First-principles data

compound & symmetry & system & method & cell volume per atom [Å3/atom] & experiment \\
\hline
AlB2-type ZrB$_{2}$ & P6/mmm & - & DFT-r2SCAN & 10 & volume 10.18 Å³/atom (diffraction) \\
monoclinic Rb3USe4 (rubidium uranium selenide) & P2/c & - & r²SCAN+rVV10 & 35 & - \\
Rb$_{4}$U$_{3}$PuS$_{12}$ & Im$\bar{3}$m & - & r²SCAN+rVV10 & 28 & - \\
3R-TaSe$_{2}$ & - & pressurized to 6 GPa & r²SCAN+D3(BJ) & 20 & TaSe2 (P63/mmc) at ambient pressure: volume 21.67 Å³/atom (diffraction) \\
NaLiCdO$_{2}$ & P3m1 & +3% equibiaxial strain in (11$\bar{2}$0) & r²SCAN+D4 & 13 & - \\
CuHg2AlSe3S & Cm & - & DFT-PBEsol & 24 & - \\
ZnBeSe2 & Pmc21 & - & DFT-r2SCAN & 20 & - \\
La3Mg3IrPd2 & P-62m & - & DFT-r2SCAN & 24 & - \\
PbHgI2 & R3m & - & r²SCAN+rVV10 & 42 & - \\
CoNbO$_{4}$ & C2/m & - & DFT-r2SCAN & 12 & volume 11.76 Å³/atom (diffraction) \\
Nb$_{7}$Fe$_{6}$B$_{8}$ & P6/m & - & DFT-r2SCAN & 11 & - \\
La$_{6}$Pd$_{5}$Pt & Immm & - & DFT-r2SCAN & 25 & - \\
Ti$_{3}$Pd$_{2}$PtIn$_{3}$ & P$\bar{6}$2m & - & r²SCAN+rVV10 & 17 & - \\
SrZn$_{2}$P$_{2}$ & P$\bar{3}$m1 & - & HSE06+D3 & 20 & - \\
Rh$_{3}$P$_{3}$I$_{5}$Br & P31m & - & HSE06+D3(BJ) & 24 & - \\
TaNb6WC4 & P3m1 & +1% biaxial strain in the (0001) plane & CHGNet 0.3.0 (machine-learned potential) & 14 & - \\
NaTb(SO4)2·H2O & P3121 & - & DFT-r2SCAN & 11 & - \\
CrMn$_{2}$Co & Fm$\bar{3}$m & +2.4% equibiaxial strain in (110) & PET-OMat-S (machine-learned potential) & 12 & - \\
BaP$_{2}$O$_{6}$ & C2/c & - & DFT-r2SCAN & 13 & BaP2O6 (P212121): volume 14.08 Å³/atom (diffraction) \\
rhombohedral intermetallic PrAu3Al7 & R-3c & - & DFT-r2SCAN & 18 & volume 18.10 Å³/atom (diffraction) \\
Sn2CSi & P-6m2 & - & DFT (LDA) & 20 & - \\
V$_{2}$NbCu$_{3}$ & P4/mmm & - & vdW-DF-C09 & 13 & - \\
Sr$_{4}$CaAg & P4/mmm & - & DFT-r2SCAN & 45 & - \\
cubic antiperovskite Ca3GeO & Pm-3m & - & AM05 & 21 & volume 21.14 Å³/atom (diffraction) \\